DFT results

1. Y2Fe3Ni in R-3m: r2SCAN meta-GGA energy above hull 80 meV/atom, cohesive energy 4.54 eV/atom, states at Fermi level 0.71 per eV per atom, unenhanced Sommerfeld coefficient 10.02 mJ/(mol K²), density 6.80 g/cm³
2. BaMg2GeSi in I4mm: r2SCAN meta-GGA energy above hull 3 meV/atom, cohesive energy 3.28 eV/atom, states at Fermi level 0.16 per eV per atom, unenhanced Sommerfeld coefficient 1.90 mJ/(mol K²), density 3.92 g/cm³
3. Na4Sn2Si3O12 in R-3c: r2SCAN meta-GGA isochoric heat capacity (50 K) 69 J/(mol K), isochoric heat capacity (100 K) 174 J/(mol K), isochoric heat capacity (200 K) 307 J/(mol K), isochoric heat capacity (298 K) 378 J/(mol K), isochoric heat capacity (600 K) 470 J/(mol K), isochoric heat capacity (1000 K) 502 J/(mol K)
4. CoMn2TiO6 in R3: r2SCAN+U vibrational entropy (50 K) 6 J/(mol K), vibrational entropy (100 K) 32 J/(mol K), vibrational entropy (200 K) 105 J/(mol K), vibrational entropy (298 K) 174 J/(mol K), vibrational entropy (600 K) 324 J/(mol K), vibrational entropy (1000 K) 446 J/(mol K)
5. ordered Hg0.2Cd0.8Po in R3m: r2SCAN+rVV10 energy above hull 7 meV/atom, cohesive energy 2.07 eV/atom, states at Fermi level 0.005 per eV per atom, unenhanced Sommerfeld coefficient 0.024 mJ/(mol K²), density 7.45 g/cm³, formation energy with spin-orbit coupling -0.178 eV/atom
6. Ti4SiC2N3 in R3m: PBEsol+DMFT electronic heat capacity coefficient γ 10.94 mJ/(mol K²)
7. La6RhO12 in R-3: r2SCAN meta-GGA isochoric heat capacity (50 K) 80 J/(mol K), isochoric heat capacity (100 K) 194 J/(mol K), isochoric heat capacity (200 K) 336 J/(mol K), isochoric heat capacity (298 K) 399 J/(mol K), isochoric heat capacity (600 K) 452 J/(mol K), isochoric heat capacity (1000 K) 466 J/(mol K)
8. MoMnAs2 in Pmn21: r2SCAN meta-GGA energy above hull 34 meV/atom, cohesive energy 3.99 eV/atom, states at Fermi level 0.25 per eV per atom, unenhanced Sommerfeld coefficient 2.36 mJ/(mol K²), density 7.75 g/cm³
9. Na2PtO2 in Immm: r2SCAN meta-GGA vibrational entropy (50 K) 9.5 J/(mol K), vibrational entropy (100 K) 33.0 J/(mol K), vibrational entropy (200 K) 81.0 J/(mol K), vibrational entropy (298 K) 119.0 J/(mol K), vibrational entropy (600 K) 197.5 J/(mol K), vibrational entropy (1000 K) 259.0 J/(mol K)
10. Pd5In3: r2SCAN meta-GGA volume change on forming from the elements -12.8 %, heat of formation -454.4 kJ/mol, energy above competing phases -10.4 kJ/mol
11. GdY2Cu3In3 in Amm2: r2SCAN meta-GGA energy above hull 0.0 meV/atom, cohesive energy 3.94 eV/atom, states at Fermi level 0.40 per eV per atom, unenhanced Sommerfeld coefficient 8.46 mJ/(mol K²), density 7.62 g/cm³
12. TaCrGaC in P-3m1, (11-20)-oriented surface, slab thickness = 4.5 Å: PBEsol+DMFT electronic heat capacity coefficient γ 15.676 mJ/(mol K²)
13. BaMg2Sb2 in I4/mmm: r2SCAN meta-GGA lowest optical phonon at the zone centre (negative if imaginary) 50.15 cm⁻¹, mean linear thermal expansion coefficient at 300 K 17.29 10⁻⁶/K, thermal expansion coefficient across the c axis at 300 K 17.66 10⁻⁶/K, thermal expansion coefficient along the c axis at 300 K 16.56 10⁻⁶/K, mean Grüneisen parameter at 300 K 1.487, heat capacity at constant pressure at 300 K 121.65 J/(mol K)
14. FePd2Cu5 in Pbam: r2SCAN meta-GGA energy above hull 38 meV/atom, cohesive energy 4.10 eV/atom, states at Fermi level 0.44 per eV per atom, unenhanced Sommerfeld coefficient 8.24 mJ/(mol K²), density 9.70 g/cm³
15. NaCuCrTe3 in P21/m: r2SCAN+rVV10 energy above hull 24 meV/atom, cohesive energy 3.26 eV/atom, states at Fermi level 0.28 per eV per atom, unenhanced Sommerfeld coefficient 4.02 mJ/(mol K²), density 5.75 g/cm³, formation energy with spin-orbit coupling -0.502 eV/atom
16. Ti2Co in Fd-3m: r2SCAN meta-GGA energy above hull 65 meV/atom, cohesive energy 4.91 eV/atom, states at Fermi level 0.93 per eV per atom, unenhanced Sommerfeld coefficient 6.60 mJ/(mol K²), density 5.86 g/cm³ [experiment: Sommerfeld coefficient = 5.85 mJ/(mol K²) (by heat capacity, on a single crystal)]
17. YPd8Au2 in C2/m: r2SCAN meta-GGA energy above hull 12 meV/atom, cohesive energy 4.34 eV/atom, states at Fermi level 0.65 per eV per atom, unenhanced Sommerfeld coefficient 16.9 mJ/(mol K²), density 12.43 g/cm³, formation energy with spin-orbit coupling -0.368 eV/atom
18. NiScON in P4/mmm: r2SCAN meta-GGA vibrational entropy (50 K) 2.0 J/(mol K), vibrational entropy (100 K) 14.0 J/(mol K), vibrational entropy (200 K) 45.6 J/(mol K), vibrational entropy (298 K) 74.0 J/(mol K), vibrational entropy (600 K) 135.2 J/(mol K), vibrational entropy (1000 K) 184.4 J/(mol K)
19. CdCON2H4Cl2 in P-1: r2SCAN+rVV10 vibrational entropy (50 K) 30 J/(mol K), vibrational entropy (100 K) 78 J/(mol K), vibrational entropy (200 K) 154 J/(mol K), vibrational entropy (298 K) 211 J/(mol K), vibrational entropy (600 K) 336 J/(mol K), vibrational entropy (1000 K) 444 J/(mol K)
20. La2Mn2Cu15 in R-3m: r2SCAN meta-GGA energy above hull 22 meV/atom, cohesive energy 3.92 eV/atom, states at Fermi level 0.52 per eV per atom, unenhanced Sommerfeld coefficient 23.4 mJ/(mol K²), density 8.18 g/cm³
21. Ta2Te2S in P21/m: r2SCAN, harmonic, at constant volume harmonic heat capacity at 298 K by r2SCAN 117.0 J/(mol K)
22. NbF4 in I4/mmm: r2SCAN+rVV10 isochoric heat capacity (50 K) 25.5 J/(mol K), isochoric heat capacity (100 K) 58.0 J/(mol K), isochoric heat capacity (200 K) 88.5 J/(mol K), isochoric heat capacity (298 K) 103.0 J/(mol K), isochoric heat capacity (600 K) 118.0 J/(mol K), isochoric heat capacity (1000 K) 122.0 J/(mol K)
23. Sc2PdGe2 in C2/m: r2SCAN meta-GGA energy above hull 24 meV/atom, cohesive energy 4.90 eV/atom, states at Fermi level 0.49 per eV per atom, unenhanced Sommerfeld coefficient 5.80 mJ/(mol K²), density 6.25 g/cm³
24. AuAgPd2In in R3m: PBEsol+DMFT electronic heat capacity coefficient γ 3.760 mJ/(mol K²)
25. TaPt2Si3, (010) thin film, roughly 9 angstroms thick, using the ordered phase's crystallographic axes, outermost tantalum atoms replaced by titanium: PBEsol+DMFT electronic heat capacity coefficient γ 7.614 mJ/(mol K²)
26. a-Sb35Se65: r2SCAN+rVV10 vibrational entropy at 300 K 5.41 k_B per atom, zero-point energy 21.9 meV/atom
27. YPdAl2 in Cmcm: r2SCAN meta-GGA energy above hull 0.0 meV/atom, cohesive energy 4.69 eV/atom, states at Fermi level 0.41 per eV per atom, unenhanced Sommerfeld coefficient 3.88 mJ/(mol K²), density 5.44 g/cm³
28. Mg2NiS4 in Imma: PBEsol+DMFT electronic heat capacity coefficient γ 5.243 mJ/(mol K²)
29. C15 CaNi2: r2SCAN, quasi-harmonic to first order, at constant pressure, with the electrons' part, if any heat capacity at constant pressure at 300 K by r2SCAN 73.8 J/(mol K)
30. Nb3Cl8 in P-3m1: r2SCAN+rVV10 vibrational entropy (50 K) 24 J/(mol K), vibrational entropy (100 K) 85 J/(mol K), vibrational entropy (200 K) 210 J/(mol K), vibrational entropy (298 K) 305 J/(mol K), vibrational entropy (600 K) 485 J/(mol K), vibrational entropy (1000 K) 624 J/(mol K)
31. amorphous Hf52Sc48 oxynitride with 50% N: r2SCAN+rVV10 (remark: a learned potential made the glass) vibrational entropy at 300 K 2.35 k_B per atom, zero-point energy 68.1 meV/atom
32. a-Sn0.74Hf0.26O2: r2SCAN+rVV10 (remark: a learned potential made the glass) vibrational entropy at 300 K 2.37 k_B per atom, zero-point energy 68.8 meV/atom